Formula & Space group & System & Functional & Remark & Result & expt. \\
\hline
orthorhombic Hf2CuGe4 & Cmcm & - & r2SCAN + SOC & The undoped crystal's own electrons and holes change the coefficient by 10 μV/K or more up to 10²¹ per cm³ at 300 K, up to 10²¹ at 600 K and up to 10²¹ at 900 K, and the second set's often at heavier doping and lower temperature too. Those values hang on the overlap, and on giving electrons and holes the same relaxation time & relaxation-time-normalized electrical conductivity of the undoped crystal parallel to the c axis at room temperature 280 ×10¹⁸ per Ω m s; relaxation-time-normalized electrical conductivity of the undoped crystal parallel to the c axis at 600 K 280 ×10¹⁸ per Ω m s; relaxation-time-normalized electrical conductivity of the undoped crystal parallel to the c axis at 900 K 280 ×10¹⁸ per Ω m s & - \\
SrCoNiGe2 & I-4m2 & - & r²SCAN & - & atomic volume 17.9 A^3/atom & - \\
monoclinic CaLa3Co2O8 & Cm & - & r2SCAN+U & - & average QTAIM charge of Ca 1.59 e; average QTAIM charge of La 2.10 e; average QTAIM charge of Co 1.44 e; average QTAIM charge of O -1.35 e & - \\
orthorhombic Ca3Mg2In9 & Immm & - & r²SCAN & - & imaginary part of the dielectric constant due to interband transitions at 0.5 eV 70; imaginary part of the dielectric constant due to interband transitions at 0.75 eV 36; imaginary part of the dielectric constant due to interband transitions at 1 eV 33; imaginary part of the dielectric constant due to interband transitions at 1.25 eV 30; imaginary part of the dielectric constant due to interband transitions at 1.5 eV 33; imaginary part of the dielectric constant due to interband transitions at 2 eV 33 & - \\
triclinic ordered BaAu2SnSe0.5S2.5Te & P1 & - & PET-OMat-S+D3(BJ) (machine-learned potential) & - & ΔE_f -0.70 eV/atom & - \\
tetragonal CaHfIr2 & P4/mmm & - & r²SCAN & - & unscreened free-electron (Drude) plasma energy 5.41 eV; lowest unscreened intraband plasma energy over electric-field directions 5.03 eV; lowest plasmon energy 12.47 eV; localised surface plasmon Q factor (−ε_1/ε_2) for 633 nm light 0.51; solar-weighted absorptance of an optically thick sample 39 %; VLT (10 nm film) 38 % & - \\
monoclinic Ge(PO4)(OH) & P2_1/c & - & r²SCAN & - & convex hull distance ΔE_hull 0.0 meV/atom; energy of cohesion 4.90 eV/atom; ρ_calc 4.00 g/cm3 & - \\
La2Re2Si2C & C2/m & - & r²SCAN & - & ρ_calc 8.78 g/cm3; formation energy ΔE_cp relative to the most competing phases -47 meV/atom; energy of cohesion 6.27 eV/atom; total density of states (TDOS) at E_F 0.54 per eV per atom & - \\
SrPt5 & P6/mmm & - & PBEsol + SOC & - & plasma frequency 4.1 eV; rms Fermi velocity 0.49 ×10⁶ m/s; ω_log 9.6 meV; ħω̄_2 12 meV; electron-phonon coupling constant λ times mean square phonon energy 45 meV²; energy below which phonons contribute 50% of the EPC constant λ 9.9 meV & - \\
monoclinic Ta6W & C2/m & - & r²SCAN & - & B_0 214 GPa & - \\
tetragonal BaPr2ZnS5 & I4/mcm & - & r²SCAN & - & u_rms,∥c(Ba, 298 K) 0.113 Å; u_rms,⊥c(Ba, 298 K) 0.111 Å; u_rms,∥c(Pr, 298 K) 0.091 Å; u_rms,⊥c(Pr, 298 K) 0.083 Å; u_rms,∥c(Zn, 298 K) 0.078 Å; u_rms,⊥c(Zn, 298 K) 0.103 Å & - \\
trigonal ordered GaTe0.25Se0.25S0.5 & P3m1 & superlattice period 1 + 1 & vdW-DF-cx & doubtful: it includes the strain energy of another functional's geometry & ΔE_f -0.55 eV/atom & - \\
monoclinic CaZnAs & C2/m & - & HSE06 & - & theoretical E_g 0.26 eV & - \\
IrS2 & Pnma & at 300 K & r²SCAN & - & lattice thermal conductivity along the a axis within a single 100 nm grain 5.2 W/m-K; b-axis lattice thermal conductivity of a single 100 nm grain 24 W/m-K; grain-interior phonon thermal conductivity parallel to c at 100 nm grain size 6.5 W/m-K & - \\
cubic Mn2CoIn & F-43m & (111) biaxial strain, ε = -0.5% & LDA & not the ground state & net spin moment 1.93 μB/atom & unstrained Mn2CoIn (F-43m): saturation moment per atom 0.475 μB (polycrystal, 5 K, SQUID) \\
monoclinic WP2 & - & - & PBEsol & - & atomic volume 14.4 A^3/atom & volume 14.60 Å³/atom (diffraction) \\